## Ga₄NiPt (space group P4/mmm)
r²SCAN results
bulk modulus B_0: 128 GPa

## InN₂SZr₄ (space group P6̄m2)
r²SCAN results
bulk modulus B_0: 156 GPa

## Al₂N₂Ti₃V (space group P3m1)
r²SCAN results
bulk modulus B_0: 163 GPa

## Na6Cu3Ti2GeO12 (space group P-1)
r2SCAN+U results
bulk modulus B_0: 115 GPa

## Hf3Se4Te2 (space group P-3m1)
rVV10 results
bulk modulus B_0: 32 GPa

## Ga₂InZr₂ (space group P4/mbm)
GGA-PBEsol results
bulk modulus B_0: 116 GPa

## In₃O₆Sn (space group R3̄)
r²SCAN results
bulk modulus B_0: 152 GPa

## CaPt₃Si₂ (space group C2/m)
r²SCAN results
bulk modulus B_0: 157 GPa

## CrVZr (space group Imma)
r²SCAN results
bulk modulus B_0: 101 GPa

## AlPt (space group P6₃/mmc)
PET-OMat-S (machine-learned potential) results
bulk modulus B_0: 147 GPa

## Hf₂N₅V₃ (space group C2/m)
r²SCAN results
bulk modulus B_0: 250 GPa

## BaLa3Y2ScHfO12 (space group P1)
r²SCAN results
bulk modulus B_0: 152 GPa

## Ag₂I₄Te (space group I4/m)
r2SCAN+rVV10 results
bulk modulus B_0: 17 GPa

## Ni8GeSi7 (space group P-1)
r²SCAN results
bulk modulus B_0: 176 GPa

## CuGaSnSe4 (space group I-4)
r2SCAN+rVV10 results
bulk modulus B_0: 43 GPa

## Cr2VO6 (space group P42/mnm)
r2SCAN+U results
bulk modulus B_0: 236 GPa

## C₂MgO₆Sr (space group R3̄)
MACE-MPA-0 (machine-learned potential) results
bulk modulus B_0: 78 GPa

## Ir3Zn5 (space group Cmmm)
r²SCAN results
bulk modulus B_0: 194 GPa

## As₄Ca₅P₄ (space group C2/m)
r²SCAN results
bulk modulus B_0: 51 GPa

## AuV₈ (space group I4/mmm)
r²SCAN results
bulk modulus B_0: 198 GPa

## Cl₂I₂K₂Mg (space group I4/mmm), at 1.5 GPa
MACE-MPA-0 (machine-learned potential) results
bulk modulus B_0: 26 GPa

## Ba2Ca3Au2 (space group C2/m)
r²SCAN results
bulk modulus B_0: 20 GPa

## Al₁₂Mn₇ (space group P1̄)
r²SCAN results
bulk modulus B_0: 96 GPa

## S₈V₅ (space group C2/m)
r²SCAN results
bulk modulus B_0: 71 GPa

## BiMnS₅Sr₂ (space group Cmc2₁)
r²SCAN results
bulk modulus B_0: 47 GPa

## Cu₁₁GaY (space group C2/m)
r²SCAN results
bulk modulus B_0: 136 GPa

## Mn₃Sn (space group P6₃/mmc)
r²SCAN results
bulk modulus B_0: 72 GPa
experiment: bulk modulus = 64.5 GPa (hexagonal kagome, antiferromagnetic, single crystal, 300 K, resonant ultrasound spectroscopy)

## Al₄AuRh₃ (space group P4/mmm)
PET-OMat-S (machine-learned potential) results
bulk modulus B_0: 161 GPa

## PdNi3Sn3 (space group Cm)
PET-OMat-S (machine-learned potential) results
bulk modulus B_0: 108 GPa

## Cu₄NaS₄ (space group P3̄m1)
r²SCAN results
bulk modulus B_0: 66 GPa

## GaO₄Ru (space group P2₁/c)
r²SCAN results
bulk modulus B_0: 225 GPa

## hexagonal GePd₂ (space group P6̄2m)
r²SCAN results
bulk modulus B_0: 168 GPa